Computed values

Compound & Symmetry & Case & Functional & Remark & Result & observed \\
\hline
Ge3Si2 & Imma & - & HSE & - & computed band gap 1.04 eV & Si0.4Ge0.6 (alloy, amorphous): optical gap = 1.53 eV (film, hydrogenated (about 10 at.% H), E04 gap (absorption 10^4 cm-1), photothermal deflection spectroscopy) \\
Sr2GeAs2 & P2_1/c, #14 & - & r2SCAN+rVV10 & - & electron effective mass at 6° from the c axis 0.24 m₀; me*[010] 0.67 m₀; effective electron mass at 6° to the a* axis 2.0 m₀ & - \\
zircon-type HfSiO4 & - & V_Hf–Si_Hf complex & HSE & Si_Hf–v_Hf(-4) may not be converged; v_Hf(-4) may not be converged & binding energy of the complex (Si_Hf^{0} + V_Hf^{4-} → (Si_Hf–V_Hf)^{4-}, isolated defects minus complex) 3.28 eV & - \\
Zr4TiTe8 & R-3m, #166 & - & r2SCAN+rVV10 & - & average atomic basin volume of zirconium from Bader analysis 15.4 Å³; average atomic basin volume of titanium from Bader analysis 12.4 Å³; average atomic basin volume of tellurium from Bader analysis 37.2 Å³ & - \\
Mg4Au2In5 & P2/m, #10 & - & r²SCAN & - & electronic density of states at the Fermi level N(EF) 0.31 per eV per atom & - \\
Mg2(BO3)(OH) & P2_1, #4 & - & r2SCAN+rVV10 & - & E_form -2.52 eV atom⁻¹ & - \\
BaNiCuSi & P6_3mc, #186 & - & r²SCAN & - & E_form -0.36 eV atom⁻¹ & - \\
α-Th2Fe7 & P6_3/mmc, #194 & - & r²SCAN & - & average volume per atom 16.0 Å³ per atom & volume = 16.08 Å³/atom (diffraction) \\
Ba2FeTaO6 & Fm-3m & - & r2SCAN+U & - & computed band gap 2.52 eV & - \\
Ba2In2O5 & Pmm2 & - & r²SCAN & - & hole eff. mass (c direction) 0.43 m₀; m*h,a 0.50 m₀ & - \\
Sc3Si & Pnma, #62 & - & r²SCAN & - & largest sphere-integrated spin magnetisation 0.34 μ_B; energy difference E_non-AM − EAM between the most stable non-altermagnetic and altermagnetic orders -26 meV per magnetic atom & - \\
Ba2Al7Si & P-4m2, #115 & - & GGA-PBEsol & - & lowest ω_opt(Γ) (< 0 if imaginary) 46.87 cm-1; 300 K lattice-scattering resistivity in the basal plane 19.60 μΩ-cm; ρc (phonon-limited, 300 K) 200.5 μΩ-cm; EPC constant λ 0.366; electron mean free path λ (300 K) 8.640 nm & - \\
MgZnSe2 & Pna2_1, #33 & V_Zn & r2SCAN+rVV10 with HSE06 band edges & further charges may be stable & zero-phonon line for electron capture in charge state -1 1.58 eV; reorganization energy for electron capture by the q = -1 defect 0.47 eV; mean energy of the phonons coupled to electron capture by a center of charge -1 27 meV; lower bound on the Huang–Rhys factor S for electron capture in charge state -1 17.6; classical electron capture barrier ΔEb (initial charge -1) 0.67 eV; Eem (radiative e⁻ capture, initial charge -1) 1.12 eV & - \\
hexagonal La2O3 & - & H_i–Hf_La complex & HSE & a level of Hf_La–H_i(-2) may be missing; shallow levels aren't counted & lower limit of the stable charge-state range -2 e & - \\
Ac4NiRhBr2 & P2/m, #10 & - & r2SCAN+rVV10 & - & reflectivity for light of wavelength 450 nm 33 %; reflectivity for light of wavelength 550 nm 30 %; reflectivity for light of wavelength 633 nm 36 %; reflectivity for light of wavelength 650 nm 38 % & - \\
bixbyite In2O3 & - & N_O–Ge_In complex & HSE & the host may rearrange around Ge_In–N_O(+5); Ge_In–N_O(+5) may not be converged & charge-state transition level (5+/3+) referenced to the VBM 0.52 eV; charge-state transition level (5+/3+) under the CBM 2.08 eV & - \\